DFT results

SrSi₂O₅ (space group Cmce) by r2SCAN meta-GGA → mean atomic volume Vat (T = 300 K) 10.39 Å^3/atom, density at 300 K 4.47 g/cm^3, bulk modulus K0 in the static approximation 128 GPa, bulk modulus at 0 K 121 GPa, bulk modulus at 300 K 116 GPa, Cp(300 K) 131.2 J/(mol K)
HfGe (space group Fm3̄m) by r2SCAN meta-GGA → mean atomic volume Vat (T = 300 K) 20.02 Å^3/atom, density at 300 K 10.41 g/cm^3, bulk modulus K0 in the static approximation 122 GPa, bulk modulus at 0 K 121 GPa, bulk modulus at 300 K 119 GPa, Cp(300 K) 48.0 J/(mol K)
rock-salt zirconium carbide (ZrC) by r2SCAN meta-GGA → mean atomic volume Vat (T = 300 K) 13.18 Å^3/atom, density at 300 K 6.50 g/cm^3, bulk modulus K0 in the static approximation 230 GPa, bulk modulus at 0 K 226 GPa, bulk modulus at 300 K 224 GPa, Cp(300 K) 38.4 J/(mol K) [experiment: volume 12.98 Å³/atom (298 K, diffraction), density 6.46 g/cm³ (fcc), bulk modulus 220 GPa (single crystal, 298 K), heat capacity 37.8 J/(mol K) (B1)]
wurtzite CdTe (space group P63mc) by r²SCAN+rVV10 → mean atomic volume Vat (T = 300 K) 34.82 Å^3/atom, density at 300 K 5.72 g/cm^3, bulk modulus K0 in the static approximation 42 GPa, bulk modulus at 0 K 42 GPa, bulk modulus at 300 K 42 GPa, Cp(300 K) 48.8 J/(mol K) [experiment: density 5.9 g/cm³ (wurtzite, 300 K); CdTe (F-43m): volume 34.01 Å³/atom (diffraction); CdTe (cubic, F-43m): heat capacity 49.2 J/(mol K) (300 K); CdTe (zincblende, F-43m): bulk modulus 42 GPa (powder, high-pressure XRD)]
wurtzite indium nitride (InN) (space group P6₃mc) by r2SCAN meta-GGA → mean atomic volume Vat (T = 300 K) 15.71 Å^3/atom, density at 300 K 6.81 g/cm^3, bulk modulus K0 in the static approximation 140 GPa, bulk modulus at 0 K 137 GPa, bulk modulus at 300 K 136 GPa, Cp(300 K) 39.2 J/(mol K) [experiment: volume 15.39 Å³/atom (diffraction), density 6.8 g/cm³ (298 K), bulk modulus 144 GPa (wurtzite, X-ray diffraction), heat capacity 41.2 J/(mol K) (298 K)]
β-tellurium trioxide (TeO3) by r2SCAN meta-GGA → mean atomic volume Vat (T = 300 K) 11.69 Å^3/atom, density at 300 K 6.24 g/cm^3, bulk modulus K0 in the static approximation 104 GPa, bulk modulus at 0 K 100 GPa, bulk modulus at 300 K 99 GPa, Cp(300 K) 71.6 J/(mol K) [experiment: volume 11.27 Å³/atom (diffraction), density 5.07 g/cm³]
ordered Sc₀.₅Al₀.₅N (space group Pmc2₁) by r2SCAN meta-GGA → mean atomic volume Vat (T = 300 K) 12.25 Å^3/atom, density at 300 K 3.39 g/cm^3, bulk modulus K0 in the static approximation 143 GPa, bulk modulus at 0 K 141 GPa, bulk modulus at 300 K 141 GPa, Cp(300 K) 34.2 J/(mol K)
SrAu2O4 (space group I41/a) by r2SCAN meta-GGA → mean atomic volume Vat (T = 300 K) 14.20 Å^3/atom, density at 300 K 9.11 g/cm^3, bulk modulus K0 in the static approximation 105 GPa, bulk modulus at 0 K 102 GPa, bulk modulus at 300 K 100 GPa, Cp(300 K) 139.3 J/(mol K) [experiment: volume 13.88 Å³/atom (diffraction)]
HgCdTe2 (space group P3m1) by r²SCAN+rVV10 → mean atomic volume Vat (T = 300 K) 34.84 Å^3/atom, density at 300 K 6.77 g/cm^3, bulk modulus K0 in the static approximation 43 GPa, bulk modulus at 0 K 42 GPa, bulk modulus at 300 K 42 GPa, Cp(300 K) 98.0 J/(mol K)
BeSiAsP (space group Cc) by r2SCAN meta-GGA → mean atomic volume Vat (T = 300 K) 17.93 Å^3/atom, density at 300 K 3.31 g/cm^3, bulk modulus K0 in the static approximation 92 GPa, bulk modulus at 0 K 90 GPa, bulk modulus at 300 K 89 GPa, Cp(300 K) 78.8 J/(mol K)
ordered In₀.₂₅Ga₀.₇₅N (space group Cm) by r2SCAN meta-GGA → mean atomic volume Vat (T = 300 K) 12.48 Å^3/atom, density at 300 K 6.32 g/cm^3, bulk modulus K0 in the static approximation 177 GPa, bulk modulus at 0 K 173 GPa, bulk modulus at 300 K 172 GPa, Cp(300 K) 36.6 J/(mol K)
orthorhombic perovskite strontium zirconate (SrZrO3) (space group Pnma) by r2SCAN meta-GGA → mean atomic volume Vat (T = 300 K) 14.03 Å^3/atom, density at 300 K 5.37 g/cm^3, bulk modulus K0 in the static approximation 160 GPa, bulk modulus at 0 K 156 GPa, bulk modulus at 300 K 154 GPa, Cp(300 K) 104.0 J/(mol K) [experiment: volume 13.79 Å³/atom (diffraction), density 5.45 g/cm³, bulk modulus 157 GPa (powder, quoted from McKnight et al. and Knight and Bull), heat capacity 103.4 J/(mol K) (powder, 298.15 K, drop calorimetry)]
α-germanium telluride (GeTe) by r²SCAN+rVV10 → mean atomic volume Vat (T = 300 K) 27.51 Å^3/atom, density at 300 K 6.04 g/cm^3, bulk modulus K0 in the static approximation 34 GPa, bulk modulus at 0 K 34 GPa, bulk modulus at 300 K 32 GPa, Cp(300 K) 49.4 J/(mol K) [experiment: density 6.18 g/cm³ (rhombohedral, 300 K), bulk modulus 49.9 GPa, heat capacity 51.2 J/(mol K) (rhombohedral, 300 K); GeTe (Fm-3m): volume 27.16 Å³/atom (diffraction)]
rock-salt ZrN (space group Fm-3m) by r2SCAN meta-GGA → mean atomic volume Vat (T = 300 K) 12.17 Å^3/atom, density at 300 K 7.18 g/cm^3, bulk modulus K0 in the static approximation 262 GPa, bulk modulus at 0 K 257 GPa, bulk modulus at 300 K 254 GPa, Cp(300 K) 40.8 J/(mol K) [experiment: volume 11.99 Å³/atom (diffraction), density 7.32 g/cm³ (theoretical density), bulk modulus 248 GPa, heat capacity 40.38 J/(mol K) (NaCl type, 298.16 K)]
Mg₂B₂₄C (space group P4̄n2) by r2SCAN meta-GGA → mean atomic volume Vat (T = 300 K) 7.63 Å^3/atom, density at 300 K 2.58 g/cm^3, bulk modulus K0 in the static approximation 215 GPa, bulk modulus at 0 K 207 GPa, bulk modulus at 300 K 206 GPa, Cp(300 K) 313 J/(mol K)
CoPtO2 (space group R-3m) by r²SCAN+U → mean atomic volume Vat (T = 300 K) 10.36 Å^3/atom, density at 300 K 11.47 g/cm^3, bulk modulus K0 in the static approximation 254 GPa, bulk modulus at 0 K 247 GPa, bulk modulus at 300 K 244 GPa, Cp(300 K) 70.4 J/(mol K)
2H-YCuO2 (space group P63/mmc) by r2SCAN meta-GGA → mean atomic volume Vat (T = 300 K) 15.39 Å^3/atom, density at 300 K 4.97 g/cm^3, bulk modulus K0 in the static approximation 124 GPa, bulk modulus at 0 K 122 GPa, bulk modulus at 300 K 122 GPa, Cp(300 K) 81.6 J/(mol K)
B-type dysprosium oxide (Dy2O3) by r2SCAN meta-GGA → mean atomic volume Vat (T = 300 K) 13.82 Å^3/atom, density at 300 K 8.96 g/cm^3, bulk modulus K0 in the static approximation 158 GPa, bulk modulus at 0 K 154 GPa, bulk modulus at 300 K 152 GPa, Cp(300 K) 103.5 J/(mol K) [experiment: Dy2O3 (Ia-3): volume 15.01 Å³/atom (diffraction), density 8300 kg/m³, or 8.3 g/cm³, bulk modulus 150 GPa (293 K), heat capacity 116.3 J/(mol K) (298 K)]
CdY₂Ge₂ (space group P4/mbm) by r2SCAN meta-GGA → mean atomic volume Vat (T = 300 K) 22.65 Å^3/atom, density at 300 K 6.39 g/cm^3, bulk modulus K0 in the static approximation 80 GPa, bulk modulus at 0 K 79 GPa, bulk modulus at 300 K 76 GPa, Cp(300 K) 123.5 J/(mol K)
Fe2P-type dinickel phosphide (Ni2P) by r2SCAN meta-GGA → mean atomic volume Vat (T = 300 K) 11.07 Å^3/atom, density at 300 K 7.42 g/cm^3, bulk modulus K0 in the static approximation 206 GPa, bulk modulus at 0 K 201 GPa, bulk modulus at 300 K 192 GPa, Cp(300 K) 71.1 J/(mol K) [experiment: volume 11.17 Å³/atom (diffraction), density 7.33 g/cm³ (hexagonal), heat capacity 64.81 J/(mol K) (298 K)]
WSc₆O₁₂ (space group R3̄) by r2SCAN meta-GGA → mean atomic volume Vat (T = 300 K) 11.45 Å^3/atom, density at 300 K 4.93 g/cm^3, bulk modulus K0 in the static approximation 181 GPa, bulk modulus at 0 K 176 GPa, bulk modulus at 300 K 174 GPa, Cp(300 K) 361 J/(mol K) [experiment: volume 11.66 Å³/atom (diffraction)]
spinel Cr₄FeCuS₈ by r2SCAN meta-GGA → mean atomic volume Vat (T = 300 K) 17.53 Å^3/atom, density at 300 K 3.95 g/cm^3, bulk modulus K0 in the static approximation 95 GPa, bulk modulus at 0 K 93 GPa, bulk modulus at 300 K 92 GPa, Cp(300 K) 312 J/(mol K) [experiment: volume 17.36 Å³/atom (diffraction)]
Bi2In4S9 (space group P-3c1) by r2SCAN meta-GGA → mean atomic volume Vat (T = 300 K) 24.31 Å^3/atom, density at 300 K 5.31 g/cm^3, bulk modulus K0 in the static approximation 76 GPa, bulk modulus at 0 K 75 GPa, bulk modulus at 300 K 73 GPa, Cp(300 K) 356 J/(mol K) [experiment: Bi2In4S9 (P21/m): volume 23.40 Å³/atom (diffraction)]
eta-Zn₂Mg by r2SCAN meta-GGA → mean atomic volume Vat (T = 300 K) 16.35 Å^3/atom, density at 300 K 5.25 g/cm^3, bulk modulus K0 in the static approximation 75 GPa, bulk modulus at 0 K 73 GPa, bulk modulus at 300 K 69 GPa, Cp(300 K) 74.1 J/(mol K) [experiment: volume 16.23 Å³/atom (diffraction), bulk modulus 60.2 GPa (single crystal, Hill average of measured single-crystal elastic constants), heat capacity 74.6 J/(mol K) (298 K); Zn2Mg (η', distorted Ni2In (B8_2) type, P21/m): density 4.34 g/cm³ (density from lattice constants, precipitate in Al-Zn-Mg alloy, electron diffraction)]